crystal	symmetry	system	method	remark	result	measured
tetragonal Sr4P2O(110)/rhombohedral CsGeI3(11-20) heterostructure	-	-	r2SCAN+rVV10 with HSE06 band edges	-	valence-band edge of Sr4P2O above that of CsGeI3 0.85 eV; conduction-band edge of Sr4P2O above that of CsGeI3 1.69 eV	-
RbBeTiTe3	P2_1/m	-	HSE06	-	theoretical energy band gap 0.8 eV	-
rock-salt YbTe	-	-	r2SCAN+rVV10	-	average net Bader charge per Yb atom 1.44 e; average net Bader charge per Te atom -1.44 e	-
Tl3Sc2CrTe6	C2/m	-	r2SCAN+rVV10	-	theoretical energy band gap 0.0 eV	-
xenotime ErPO4	-	F_O	DD-RSH-CAM	4f levels left out	charge-state transition level (1+/1-) referenced to the VBM 6.33 eV; charge-state transition level (1+/1-) under the CBM 3.78 eV	-
BaRhIrAs2	I-4m2	-	r2SCAN	-	Im ε_inter at ħω = 0.5 eV 11; Im ε_inter at ħω = 0.75 eV 14; Im ε_inter at ħω = 1 eV 15; Im ε_inter at ħω = 1.25 eV 17; Im ε_inter at ħω = 1.5 eV 13; Im ε_inter at ħω = 2 eV 11	-
Pd3Ni5	P4/mmm	-	PET-OMat-S (machine-learned potential)	-	bulk modulus K 182 GPa	-
Na3LaBi2S6	C2/m	-	r2SCAN	-	electron effective mass along a 0.56 m_e; m_e* along b 0.56 m_e; m_e* (⊥ ab) 24 m_e	-
ScRhF6	R-3	v_F	r2SCAN with HSE06 band edges	-	E_ZPL (electron capture, initial charge +1) 2.69 eV; Franck–Condon shift for electron capture at charge +1 1.26 eV; avg. phonon energy (e⁻ capture at q = +1) 62 meV; lower limit of the Huang-Rhys parameter for electron capture at q = +1 20.4; classical electron capture barrier for charge state +1 0.41 eV; vertical emission energy for radiative electron capture by the +1 state 1.43 eV	-
PaSn2Br8	C2/m	-	r2SCAN+rVV10	-	theoretical energy band gap 1.2 eV	-
La4Co2PdAuC2	I4/mmm	-	PET-OMat-S (machine-learned potential)	-	G_H 33.21 GPa; VRH Young's modulus 88.85 GPa; highest zone-center phonon frequency of the computed cell 754.9 cm^-1; ν (Hill average) 0.338; longitudinal acoustic velocity (polycrystalline average) 4.115 km s⁻¹; speed of sound (shear waves, polycrystal) 2.037 km s⁻¹	-
LuScSe2BrCl	Pmm2	keeping the LuScS2BrCl lattice	HSE06+D3	-	lowest optical phonon frequency at Γ (imaginary shown as negative) 43.78 cm^-1	-
CsCl-type HfCo	-	-	r2SCAN	-	ΔE_f -0.4 eV per atom	formation enthalpy = -0.4923 eV/atom (experimental value quoted from Guo and Kleppa)
CuPd5Te8	F-43m	-	r2SCAN+rVV10	-	plasma frequency 3.23 eV; Fermi velocity v_F (rms) 4.05 ×10⁵ m/s; ρ·λ 20.5 ×10⁻¹⁶ Ω m²	-
SrYAgTe3	Cmcm	-	r2SCAN+rVV10	-	E_above_hull 11 meV/atom; cohesive energy per atom 4.25 eV per atom; ρ 6.04 g/cm³; E_form (SOC) -1.412 eV per atom	-
Sr2Pd6SnAs	R-3m	-	r2SCAN	-	free-carrier plasma energy without interband screening 3.16 eV; minimum unscreened ħω_p over polarizations 2.42 eV; lowest plasmon excitation energy 9.92 eV; Q_LSP (−ε′/ε″) at 633 nm 0.01; solar absorptance at zero transmittance 47 %; T_lum (film thickness 10 nm) 30 %	-
ZnIn3PTe4	P1	-	r2SCAN	-	average volume per atom 32 Å^3/atom	-
KMgP	P4/nmm	electron carriers	HSE06 + SOC	-	peak τ-scaled power factor σS²/τ at 300 K 2.1 ×10¹⁰ W/(m K² s); peak τ-scaled power factor σS²/τ at 600 K 13 ×10¹⁰ W/(m K² s); peak τ-scaled power factor σS²/τ at 900 K 35 ×10¹⁰ W/(m K² s)	-
YMg3Pd2	P6/mmm	-	r2SCAN	-	nearest-neighbour Mg–Pd distance 2.70 Å; nearest-neighbour Y–Pd distance 3.27 Å	-
PbAsO2Cl	P2_12_12_1	-	r2SCAN	-	CBM effective mass 1.60 m_e	-
Ca3Ir4In7	C2/m	-	r2SCAN	-	reflectivity for light of wavelength 450 nm 58 %; reflectivity for light of wavelength 550 nm 57 %; reflectivity for light of wavelength 633 nm 59 %; reflectivity for light of wavelength 650 nm 60 %	-
LaCuGa3	I4mm	-	r2SCAN	-	r.m.s. band velocity at the Fermi level 0.72 ×10⁶ m/s; electron–phonon coupling-weighted log-average phonon energy ħω_log 13 meV; Allen–Dynes root-mean-square phonon frequency ω_2 15 meV; electron-phonon coupling constant λ times mean square phonon energy 95 meV²; phonon energy at which the cumulative electron-phonon coupling λ(ω) reaches half its total 13 meV; high-energy cut-off of the phonon spectrum 29 meV	-
Al2V2O7	C2/c	-	r2SCAN+U	-	average net Bader charge per Al atom 2.58 e; average net Bader charge per V atom 2.18 e; average net Bader charge per O atom -1.36 e	-
Cu2CdSiTeS3	Cm	-	r2SCAN	-	magnetic moment per atom 0.0 Bohr magnetons per atom	-